Measured properties

PdPtF6 (R-3, hexagonal axes, 24 atoms per cell, diffraction) | measured | unit cell volume 314.7 Å³
CsLiMo3O10 (Pnma, Z = 4, 296 K, diffraction) | measured | unit cell volume 909.9 Å³